Calculated properties

r2SCAN+U predicts that Li2CoMn3O8 (R-3m) has a shear modulus G of 68.9 GPa, an elastic modulus of 175 GPa, a Poisson's ratio ν of 0.27, a density of 4.36 g cm⁻³, a bulk modulus of 122 GPa and a universal elastic anisotropy (A_U) of 0.74.

r2SCAN predicts that TiRhIrIn (I-4m2) has a shear modulus G of 92.3 GPa, an elastic modulus of 242 GPa, a Poisson's ratio ν of 0.31, a density of 12.2 g cm⁻³, a bulk modulus of 212 GPa and a universal elastic anisotropy (A_U) of 0.40.

r2SCAN gives Ga(SO4)F (P-1) a shear modulus G of 39.5 GPa, an elastic modulus of 99.4 GPa, a Poisson's ratio ν of 0.26, a density of 3.83 g cm⁻³, a bulk modulus of 61.7 GPa and a universal elastic anisotropy (A_U) of 3.3.

r2SCAN+U predicts that CaLaCrTiO6 (P21) has a shear modulus G of 103 GPa and an elastic modulus of 262 GPa.

r2SCAN+rVV10 gives RbGd2CuSe4 (Cmcm) a shear modulus G of 27.8 GPa, an elastic modulus of 70.5 GPa, a Poisson's ratio ν of 0.27, a density of 6.12 g cm⁻³, a bulk modulus of 50.4 GPa and a universal elastic anisotropy (A_U) of 0.44.

r2SCAN+U gives Pb2FeMoO6 (C2/m) a shear modulus G of 68 GPa and an elastic modulus of 180 GPa.

r2SCAN+U gives NaCoInF6 (P-31c) a shear modulus G of 21.8 GPa, an elastic modulus of 56.3 GPa, a Poisson's ratio ν of 0.29, a density of 4.23 g cm⁻³, a bulk modulus of 37.6 GPa and a universal elastic anisotropy (A_U) of 0.90.

r2SCAN gives BiSc3(BO3)4 (R-3) a shear modulus G of 73 GPa and an elastic modulus of 191 GPa.

r2SCAN gives TiTa3B8 (P6/mmm) a shear modulus G of 232 GPa, an elastic modulus of 553 GPa, a Poisson's ratio ν of 0.19, a density of 10.5 g cm⁻³, a bulk modulus of 300 GPa and a universal elastic anisotropy (A_U) of 0.23.

r2SCAN predicts that Y2AgHg (Fm-3m) has a shear modulus G of 29 GPa and an elastic modulus of 77 GPa.

r2SCAN predicts that Hg2Te2O7 (C2/c) has a shear modulus G of 35.6 GPa, an elastic modulus of 93.9 GPa, a Poisson's ratio ν of 0.32, a density of 8.48 g cm⁻³, a bulk modulus of 84.4 GPa and a universal elastic anisotropy (A_U) of 1.4.

r2SCAN+rVV10 predicts that calcium arsenide (P-3m1) has a shear modulus G of 19.7 GPa, an elastic modulus of 50.6 GPa, a Poisson's ratio ν of 0.29, a density of 3.21 g cm⁻³, a bulk modulus of 34.5 GPa and a universal elastic anisotropy (A_U) of 3.6. In experiments on Ca3As2 (phase not stated), the density is 3.031 g/cm³ (298 K).

r2SCAN predicts that CaCuO2 (P4/mmm) has a shear modulus G of 75.2 GPa, an elastic modulus of 191 GPa, a Poisson's ratio ν of 0.27, a density of 4.84 g cm⁻³, a bulk modulus of 128 GPa and a universal elastic anisotropy (A_U) of 1.9. Experiment gives it a bulk modulus of 96 GPa.

r2SCAN predicts that SrPt2O4 (P-1) has a shear modulus G of 56.5 GPa, an elastic modulus of 147 GPa, a Poisson's ratio ν of 0.31, a density of 9.65 g cm⁻³, a bulk modulus of 114 GPa and a universal elastic anisotropy (A_U) of 0.91.

r2SCAN+D4 gives Ge2As2Te5 (P-3m1) a shear modulus G of 20 GPa and an elastic modulus of 48 GPa.

r2SCAN gives Mg2Ir5GeB2 (P4/mbm) a shear modulus G of 114 GPa, an elastic modulus of 296 GPa, a Poisson's ratio ν of 0.30, a density of 14.2 g cm⁻³, a bulk modulus of 245 GPa and a universal elastic anisotropy (A_U) of 0.19.